{"formula": "Ni7AsP2", "sg": "I4/mmm", "xc": "r2SCAN meta-GGA", "abs. cross section per particle volume (small sphere in water, 400–700 nm) [μm²/μm³]": 20, "abs. cross section per particle volume (small sphere in water, 700–1350 nm) [μm²/μm³]": 5.5}
{"formula": "zinc-blende ZnS", "sg": "F-43m", "xc": "LAK", "rigidity modulus μ of the isotropic aggregate [GPa]": 34.6, "isotropic modulus of elasticity E [GPa]": 90.2, "Poisson's ratio of a randomly oriented polycrystal": 0.302, "C11 [GPa]": 105, "C12 [GPa]": 61.4, "C13 [GPa]": 61.4, "experimental value": "shear modulus = 31.5 GPa (sphalerite, 298 K, isotropic average), Young's modulus = 74.5 GPa (zinc blende), Poisson's ratio = 0.318 (isotropic average of measured elastic constants), C11 = 104 GPa (cubic, single crystal), C12 = 62.7 GPa (zinc blende)"}
{"formula": "CaAu5Zn(110) slab", "sg": "I-4m2", "case": "CaAu2-terminated, with Au beneath", "xc": "r2SCAN meta-GGA", "WF [eV]": 3.98}
{"formula": "alpha-disodium molybdate", "xc": "MS2", "heat of formation [eV atom⁻¹]": -2.09, "experimental value": "formation enthalpy = -1468 kJ/mol (298.15 K, solution calorimetry)"}
{"formula": "Ba2ZnO3", "sg": "C2/c", "case": "Co substituting for Zn, 1 in 4", "xc": "DFT (PBEsol)", "total spin moment ms of the cell [μB]": 3, "maximum local spin moment [μB]": 2.234}
{"formula": "TiCu2Zn3", "sg": "P63/mmc", "xc": "r2SCAN meta-GGA", "average Bader charge of Ti [e]": 1.37, "average Bader charge of Cu [e]": -0.53, "average Bader charge of Zn [e]": -0.10}
{"formula": "PtHBr", "sg": "Ama2", "xc": "r2SCAN shifted to the HSE06 gap + spin-orbit coupling", "real part of the refractive index for E ∥ a at 589 nm": 3.63, "RI at 589 nm (along b)": 3.04, "refractive index at 589 nm for light polarized along c": 2.42}
{"formula": "pyrochlore Tl2Mn2O7", "case": "at T = 300 K", "xc": "r2SCAN+U", "100 × F_cubic/F_harmonic at classical thermal displacements": 13, "four-phonon share of heat-carrying phonon scattering in per cent": 14, "wave-like tunneling share of κL in percent": 21}
{"formula": "Rb3Cr2PuSe6", "sg": "C2/m", "xc": "r2SCAN+rVV10", "absolute local spin moment on Cr including SOC [μB]": 3.05, "absolute local spin moment on Pu including SOC [μB]": 4.59, "total spin moment M_spin with spin–orbit coupling (SOC) [μB per formula unit]": 10.85}
{"formula": "Sr3PuO6", "sg": "R-3", "xc": "r2SCAN meta-GGA", "magnetic polarization J [T]": 0.13}
{"formula": "Ag2InSbO6", "sg": "Pc", "xc": "r2SCAN+rVV10", "total magnetic moment per atom [Bohr magnetons per atom]": 0.00}
{"formula": "Li2BeCl4", "sg": "I-42m", "xc": "r2SCAN meta-GGA", "E(VB) − E(VB−1) [eV]": 0.07}
{"formula": "Ca4Pb3Ti3Ta5O24F3", "sg": "P1", "xc": "r2SCAN meta-GGA", "total magnetic moment per atom [Bohr magnetons per atom]": 0.00}
{"formula": "GdPdSb", "sg": "P63mc", "xc": "r2SCAN meta-GGA", "maximum spin moment within an atomic sphere [μB]": 7.07, "energy change from the most favourable altermagnetic order to the most favourable competing order [meV per magnetic atom]": -6.0}
{"formula": "RhPd6Pt12", "sg": "R-3", "xc": "r2SCAN meta-GGA", "Rh magnetic moment [μB]": 1.32, "Pd magnetic moment [μB]": 0.35}
{"formula": "Sn3S2Se4", "sg": "P3m1", "xc": "r2SCAN+D3(BJ)", "volume per atom [Å³/atom]": 25.2}